| crystal | symmetry | case | theory | remark | result | expt. |
|---|---|---|---|---|---|---|
| ErFe6Sn6 | Cmcm | - | DFT-r2SCAN | - | formation energy -0.1 eV/atom | - |
| BaSn3S4 | No. 6 | - | Boltzmann equation in r2SCAN+rVV10 | - | share of the lattice thermal conductivity that is tunnelling between modes at 300 K by the Boltzmann equation in r2SCAN 13.69 %; ratio of the best direction's lattice thermal conductivity to the worst's at 300 K by the Boltzmann equation in r2SCAN 1.74; lattice thermal conductivity in its worst direction at 300 K by the Boltzmann equation in r2SCAN 0.90 W/(m K); mean width of the phonons, as a share of their frequency, at 300 K by the Boltzmann equation in r2SCAN 5.37 %; mean lattice thermal conductivity at 300 K by the Boltzmann equation in r2SCAN 1.16 W/(m K) | - |
| LiNpCl6 | No. 12 | - | DFT-HSE06 | - | calculated band gap 2.5 eV | - |
| BiNiSbO6 | P42nm | - | r2SCAN+U | - | mean on site force constant (Bi) 449 N/m; mean on site force constant (Ni) 193 N/m; mean on site force constant (Sb) 518 N/m; mean on site force constant (O) 218 N/m | - |
| HfTiSnO6 | No. 102 | - | DFT-HSE06 | - | calculated band gap 3.7 eV | - |
| Li2GeF6 | No. 150 | - | DFT-HSE06 | - | calculated least direct gap 9.10 eV; calculated band gap with spin-orbit coupling 9.09 eV | - |
| NaCrGe2O6 | C2/c | - | r2SCAN+U | - | mean Bader basin volume (Na) 8.0 Å³; mean Bader basin volume (Cr) 7.9 Å³; mean Bader basin volume (Ge) 7.5 Å³; mean Bader basin volume (O) 13.9 Å³ | - |
| ZrMnAl5 | P4/mmm | - | DFT-r2SCAN | metallic, and in good metals electrons carry most of the heat | bulk over shear modulus 1.47; longitudinal sound speed 6.94 km/s; transverse sound speed 4.15 km/s; mean sound speed 4.59 km/s; Debye temperature 534 K; minimum lattice thermal conductivity 1.3 W/(m K) | - |
| CuV2S4 | No. 227 | - | DFT-HSE06 | - | calculated band gap 0.0 eV | band gap 0 eV (spinel, a metal, no gap) |
| MgAl2Se4 | No. 121 | As atom occupying a Se lattice site (As_Se), on 1 of 20 sublattice sites | DD-r2SCANH | - | calculated gap between filled and empty levels 2.219 eV; net spin moment of the cell 1 μB; largest spin moment on one atom 0.414 μB | - |
| Ta2O5 | No. 59 | uniaxial strain ∥ [010]: -3% | DFT-PBEsol | - | lowest optical phonon at the zone centre (negative if imaginary) 22.05 cm⁻¹; mean lattice thermal conductivity at 300 K 8.845 W/(m K); mean lattice thermal conductivity at 300 K with a single isotope of each element 8.850 W/(m K) | Ta2O5 (phase not stated): thermal conductivity 0.2 W/(m K) (thin film coating, photothermal displacement) |
| Cd5SeTe4 | No. 44 | - | DFT-PBEsol | - | transverse speed of sound in a polycrystal 1.571 km/s; elastic Debye temperature 164.1 K | - |
| NaLi2RhF6 | No. 146 | - | DFT-r2SCAN | - | energy above hull 26 meV/atom; cohesive energy 4.11 eV/atom; density 3.78 g/cm³ | - |
| Cu2Bi2O2SSe | No. 99 | uniaxial strain ∥ [001]: +1.2% | DSH | - | calculated smallest direct gap 1.662 eV | unstrained BiCuOS0.5Se0.5 (alloy, P4/nmm): band gap 0.89 eV (infrared diffuse reflectance) |
| Zr3VGa2C2 | P-3m1 | - | PET-OMat-S (machine-learned potential) | - | elastic constant C44 85.98 GPa; Poisson's ratio (Hill average) 0.231; longitudinal speed of sound in a polycrystal 6.023 km/s; transverse speed of sound in a polycrystal 3.562 km/s; elastic Debye temperature 467.7 K | - |
| OsSi4As4 | No. 1 | - | DFT-r2SCAN | - | energy above hull 36 meV/atom; cohesive energy 4.45 eV/atom; density 5.89 g/cm³; formation energy with spin-orbit coupling -0.193 eV/atom | - |